According to hybrid DFT (HSE06), WMgSrBaO₆ (F-43m, #216) has a formation enthalpy of -2.79 eV per atom.

According to r²SCAN+D3(BJ), I₃BrCl₄ (Pm, #6) has a formation enthalpy of -0.34 eV per atom.

According to vdW-DF-cx, GdB₆ (Pm-3m, #221) has a formation enthalpy of -0.47 eV per atom.

According to DFT (PBEsol), CuMgF₆ (C2/m, #12) has a formation enthalpy of -1.82 eV per atom.

According to DFT (r2SCAN), OsCa₂IO₆ (C2/m, #12) has a formation enthalpy of -1.88 eV per atom.

Experiment gives GaFeCo2 (Fm-3m) a formation enthalpy of -103 kJ/mol (at 298 K, by direct synthesis calorimetry). At the DFT (r2SCAN) level, GaFeCo₂ (Fm-3m, #225) shows a formation enthalpy of -0.25 eV per atom.

According to DFT (r2SCAN), Ag₂SrSeTe (P3m1, #156) has a formation enthalpy of -0.94 eV per atom.

At the hybrid DFT (HSE06) level, Ta5Mn4Ir (P4/mmm) shows a formation enthalpy of 0.20 eV per atom.

In experiments on KF (Fm-3m), the formation enthalpy is -568.7 kJ/mol (298 K, thermochemical table). At the DFT (r2SCAN) level, KF (P6₃/mmc, #194) shows a formation enthalpy of -2.91 eV per atom.

According to DFT (r2SCAN), ZnTi₃C (C2/m, #12) has a formation enthalpy of -0.53 eV per atom.

According to DFT (r2SCAN), Rh₂FeTa (P4/mmm, #123) has a formation enthalpy of -0.46 eV per atom.

At the DFT (r2SCAN) level, Ta₃SiN (Cmcm, #63) shows a formation enthalpy of -0.84 eV per atom.

According to r²SCAN+rVV10, Rb2CuTaS4 (Fddd) has a formation enthalpy of -1.27 eV per atom.

At the DFT (r2SCAN) level, Mn₃Ca₂As₂O₂ (I-4m2, #119) shows a formation enthalpy of -1.67 eV per atom.

According to DFT-LDA, InZr₂N (R3m, #160) has a formation enthalpy of -1.34 eV per atom.

According to DFT (PBEsol), Pb5S6 (C2/m) has a formation enthalpy of -0.40 eV per atom.